r2SCAN run on tetragonal potassium metagallate (KGaO2) [I-42d] finished: volume = 15.1 Å³/atom; vs expt.: KGaO2 (Pbca): volume 15.07 Å³/atom (diffraction)
MACE-MPA-0 (machine-learned potential) run on trigonal PbCdSe2 [P3m1] finished: volume = 35.0 Å³/atom
r2SCAN run on trigonal ScAlWO6 [P-31c] finished: volume = 10.7 Å³/atom
r2SCAN run on BaCaCu2 [Amm2] finished: volume = 28.5 Å³/atom
PBEsol run on trigonal In4Al2AsP5 [P3m1] finished: volume = 24.1 Å³/atom
r2SCAN+U run on triclinic Cs2RbTiF6 [P-1] finished: volume = 20.1 Å³/atom
r2SCAN run on tetragonal SrCaNi8Sn4 [I422], (110)-plane biaxial strain: +2.4% finished: volume = 16.9 Å³/atom
PET-MAD-S 1.6 (machine-learned potential) run on orthorhombic Ti2NbN3 [Immm], (010)-plane biaxial strain: -3% finished: volume = 9.5 Å³/atom